Computed values

Calculations on C in Fd-3m with PET-OMat-S (machine-learned potential) yield a volume of 5.7 Å³/atom. When it is measured, the volume is 5.67 Å³/atom (293 K, diffraction).
Calculations on LiPdTl2 in Fm-3m with linear response in PBEsol, with spin-orbit coupling yield an electron-phonon coupling λ, with spin-orbit coupling of 0.62.
Calculations on LaHg2 in P6/mmm with DFT-LDA yield a volume of 24.3 Å³/atom. Experimentally, LaHg2 (P6/mmm) has a volume of 25.83 Å³/atom (diffraction).
Calculations on Cs$_2$TlBF$_6$ in #225 with r2SCAN meta-GGA yield a net moment of 0.00 μB/atom.
Calculations on BaAu$_2$Se$_2$ (barium gold selenide) in #62 with r2SCAN+rVV10 yield a volume of 28.8 Å³/atom.
Calculations on Ba2Ca(BO3)2 in C2/m with derived from r2SCAN and from AFQMC on cohesion (with the RPA's size correction) yield a cohesive energy by AFQMC per volume of 0.452 eV/Å³.
With r2SCAN meta-GGA, we obtain for RhHg$_2$ intermetallic in #225 a density of 13.10 g/cm³, an energy above competing phases of 244 meV/atom, a cohesive energy of 1.94 eV/atom and a states at Fermi level of 0.45 per eV per atom.
Calculations on PdTa$_2$S$_6$ (palladium tantalum sulfide) in #12 with DFT (PBEsol) yield a density of 6.29 g/cm³ and a states at Fermi level of 0.14 per eV per atom.